CuCo(PO4)2 (P21/m, #11) was studied in hybrid DFT (HSE06), where its calculated minimum vertical gap between the valence and conduction bands equals 1.37 eV.

Mobile holes (h⁺) in Ba2ZrTiS6 (R-3m, #166) was studied in r2SCAN + spin-orbit coupling (remark: The undoped crystal's own electrons and holes change the coefficient by 10 μV/K or more up to 10¹⁸ per cm³ at 300 K, up to 10¹⁹ at 600 K and up to 10²⁰ at 900 K, and the second set's often at heavier doping and lower temperature too. Those values, of which some even have their sign reversed, hang on the gap, and on giving electrons and holes the same relaxation time. r2SCAN usually makes a gap too narrow. HSE06 gives these bands a gap of 0.64 eV), where its largest ratio of power factor to scattering time at 300 K equals 13 ×10¹⁰ W/(m K² s), its largest ratio of power factor to scattering time at 600 K equals 30 ×10¹⁰ W/(m K² s) and its largest ratio of power factor to scattering time at 900 K equals 44 ×10¹⁰ W/(m K² s).

Within DFT (r2SCAN), a neutral Si vacancy in Hf3Si2 (P4/mbm) (Si-rich) is found to have a defect formation energy (no ionic relaxation) of 3.65 eV.

C5H7Cl4N2Sb (P21/c, #14) was studied in r2SCAN+rVV10, where its per-atom electron population of the occupied N(2p) states equals 3.8, its mean energy of the filled nitrogen 2p states measured from the valence band edge equals -5.99 eV, its per-atom electron population of the occupied H(1s) states equals 0.6, its mean energy of the filled hydrogen 1s states measured from the valence band edge equals -6.59 eV, its per-atom electron population of the occupied Cl(3p) states equals 5.5 and its mean energy of the filled chlorine 3p states measured from the valence band edge equals -2.01 eV.

Within DFT (r2SCAN), La3Cu2In7 (Cmmm) (remark: metallic, and in good metals electrons carry most of the heat) is found to have a Pugh's ratio B/G of 1.75, a longitudinal wave speed cL of 3.94 km/s, a transverse speed of sound of 2.24 km/s, a mean sound velocity vm of 2.49 km/s, a Debye temperature θD of 253 K and a minimum phonon thermal conductivity of 0.54 W/(m·K).

Within r2SCAN+rVV10 with HSE06 band edges, tellurium on the cadmium site in Cd2TeSe (I-42d, #122) (growth conditions most conducive to defect formation) is found to have an E_form (EF at midgap) of 1.59 eV.

Mobile holes (h⁺) in Cu2MgSnTe4 (I-4, #82) was studied in r2SCAN + spin-orbit coupling (remark: The undoped crystal's own electrons and holes change the coefficient by 10 μV/K or more up to 10¹⁹ per cm³ at 300 K, up to 10²⁰ at 600 K and up to 10²⁰ at 900 K, and the second set's often at heavier doping and lower temperature too. Those values, of which some even have their sign reversed, hang on the gap, and on giving electrons and holes the same relaxation time. r2SCAN usually makes a gap too narrow. HSE06 gives these bands a gap of 0.54 eV), where its Seebeck coefficient at 300 K and a carrier concentration of 1e+18 cm⁻³ equals -22 uV/K, its Seebeck coefficient at 300 K and a carrier concentration of 1e+19 cm⁻³ equals 212 uV/K, its Seebeck coefficient at 300 K and a carrier concentration of 1e+20 cm⁻³ equals 102 uV/K and its Seebeck coefficient at 300 K and a carrier concentration of 1e+21 cm⁻³ equals 37 uV/K.

Mobile holes (h⁺) in barium diazide (P21/m, #11) was studied in HSE06 + spin-orbit coupling, where its Seebeck coefficient at 900 K and a carrier concentration of 1e+18 cm⁻³ equals 841 uV/K, its Seebeck coefficient at 900 K and a carrier concentration of 1e+19 cm⁻³ equals 643 uV/K, its Seebeck coefficient at 900 K and a carrier concentration of 1e+20 cm⁻³ equals 445 uV/K and its Seebeck coefficient at 900 K and a carrier concentration of 1e+21 cm⁻³ equals 251 uV/K.

Within rVV10, α-perfluoromethane (C2/c, #15) is found to have a mean atomic volume of 12.6 Å3/atom. In the lab, CF4 (C2/c) shows a volume of 13.28 Å³/atom (diffraction).

Within DFT (r2SCAN), a neutral germanium vacancy in Zr3GeO8 (I-42m, #121) (Ge-rich limit) is found to have a defect formation enthalpy ΔHf of 9.63 eV.

Within DFT (r2SCAN), SrYPt2As2 (P63/mmc) is found to have an electron-phonon coupling parameter λep of 0.43, a Σλ_ν/λ for the three lowest phonon branches (ν = 1–3) of 13 %, a Tc of 0.31 K, an anisotropic superconducting transition temperature of 0.34 K, a superconducting transition temperature from the McMillan formula of 0.35 K and an Allen–Dynes Tc of 0.36 K.

Ba2PdO3 (Immm, #71) was studied in r2SCAN+rVV10, where its net spin moment equals 0.00 μB/atom.

Within DFT (r2SCAN), a random alloy of Ta1.5Mo1.5B2 (P4/mbm) is found to have a ΔE_mix of -26.7 meV atom⁻¹, a regular solution parameter Ω of -0.178 eV per shared site, a D_calc of 12.14 g/cc and a V/V_Vegard − 1 of 0.0 %.

Within DFT (LDA), CaTl2I4 (C2/m, #12) is found to have a K0 of 17 GPa.

Within r2SCAN+rVV10 with HSE06 band edges, hydrogen at an interstitial site in WMoSe4 (P-6m2, #187) (growth conditions most conducive to defect formation) (remark: further charges may be stable) is found to have an E_form (EF at midgap) of 1.60 eV.

amorphous Si37As6Se57 was studied in r2SCAN+rVV10 (remark: a learned potential made the glass), where its material density equals 3.306 g/cc, its tensile modulus equals 18.7 GPa, its average number of nearest neighbors per atom equals 2.80, its bond length averaged over all bonds equals 2.312 Å and its formation energy equals -0.306 eV atom⁻¹.

4H-barium manganese trioxide (P63/mmc, #194) was studied in r2SCAN+U, where its mean Bader basin volume V_Bader of Ba equals 21.1 Å³, its mean Bader basin volume V_Bader of Mn equals 6.7 Å³ and its mean Bader basin volume V_Bader of O equals 12.0 Å³.

Within DFT (r2SCAN), CaYSn2 (Pmc21, #26) is found to have an absorptive part of the interband relative permittivity at 0.5 eV of 17, an absorptive part of the interband relative permittivity at 0.75 eV of 18, an absorptive part of the interband relative permittivity at 1 eV of 20, an absorptive part of the interband relative permittivity at 1.25 eV of 12, an absorptive part of the interband relative permittivity at 1.5 eV of 10 and an absorptive part of the interband relative permittivity at 2 eV of 15.

KAgTiTe3 (P21/m) was studied in r2SCAN+rVV10, where its Ti-site Vzz equals -2.50 ×10²¹ V/m², its asymmetry parameter of the electric field gradient at Ti equals 0.05, its modulus of the titanium nuclear quadrupole coupling e²Qq/h equals 15.0 MHz and its position of the highest-frequency peak in the titanium NQR spectrum equals 3.20 MHz.

Within r2SCAN+U, gillespite-type SrCrSi4O10 is found to have an energy above the ground-state hull of 3 meV atom⁻¹ and a D_calc of 3.14 g/cc.

Within r2SCAN + spin-orbit coupling, Ti5CoZn4 (P4/mmm, #123) is found to have a Co orbital moment for magnetization along the c axis of 0.036 Bohr magnetons and a Co orbital moment for magnetization along the a axis of 0.040 Bohr magnetons.

Y3FeAl3Si2 (P-62m, #189) was studied in PBEsol+DMFT at 600 K with a fixed double counting, paramagnetic, where its Eg (DMFT, paramagnetic) equals 0.0 eV, its DMFT mass renormalization equals 1.47, its Sommerfeld coefficient γ per formula unit from DMFT equals 14.7 mJ/(mol K²), its maximum root-mean-square z component of the instantaneous local moment in DMFT equals 1.88 Bohr magnetons and its DMFT long-time local moment along one axis in the paramagnetic state, maximum over sites equals 0.72 Bohr magnetons.

Within hybrid DFT (HSE06), Ba6As2SeS (P21/c, #14) is found to have a calculated minimum vertical gap between the valence and conduction bands of 0.45 eV.

SrCeHg2 (P4/mmm, #123) was studied in DFT (LDA) (remark: doubtful: it includes the strain energy of another functional's geometry), where its ΔE_mix vs. Pm-3m CeHg and Pm-3m SrHg equals 9.725 meV atom⁻¹.

Within HSE06 + spin-orbit coupling, the AlAs1−xPx (x = 0.125)/InxGa1−xP (x = 0.5) interface on GaAs(001) is found to have an electron barrier from AlAs0.875P0.125 into In0.5Ga0.5P of 0.100 eV, a hole barrier from AlAs0.875P0.125 into In0.5Ga0.5P of -0.134 eV, a calculated band gap of AlAs0.875P0.125 of 1.974 eV and a calculated band gap of In0.5Ga0.5P of 1.940 eV.

Within DFT (PBEsol), Hg2Zn4SeTe5 (P3m1, #156) is found to have a mean atomic volume of 29.1 Å3/atom.

An oxygen vacancy in alpha-dibismuth trimolybdenum dodecaoxide (Wyckoff position 4e at (0.3, 0.03, 0.91)) was studied in r2SCAN with HSE06 band edges (remark: further charges may be stable), where its (+/2+) charge transition level above the VBM equals 2.13 eV and its (+/2+) charge transition level below the CBM equals 1.55 eV.

Within r2SCAN + spin-orbit coupling, electron carriers in BaZnSn2F8 (P-1, #2) is found to have a Seebeck coefficient at 600 K and a carrier concentration of 1e+18 cm⁻³ of -693 uV/K, a Seebeck coefficient at 600 K and a carrier concentration of 1e+19 cm⁻³ of -496 uV/K, a Seebeck coefficient at 600 K and a carrier concentration of 1e+20 cm⁻³ of -303 uV/K and a Seebeck coefficient at 600 K and a carrier concentration of 1e+21 cm⁻³ of -139 uV/K.

Within DFT (PBEsol), Sr2Pd3P3 (Immm) is found to have a K0 of 105 GPa.

Within DFT (r2SCAN), Cr2Zn9Ga3 (P-3m1) is found to have a maximum ρλ over the transport axes of 27.7 ×10⁻¹⁶ Ω m².

Zn3WN4 (I-42m, #121) (T/K = 600) was studied in DFT (r2SCAN), where its median free path ℓ of the phonons that carry heat equals 69 nm, its median group velocity of heat-carrying phonons equals 2.9 km/s and its median relaxation time τ of the heat carriers equals 19 ps.

Within r2SCAN+rVV10, Cs2LiCl3 (C2/c, #15) is found to have an energy above the ground-state hull of 9 meV atom⁻¹, a cohesive energy Ec of 3.45 eV atom⁻¹ and a D_calc of 3.22 g/cc.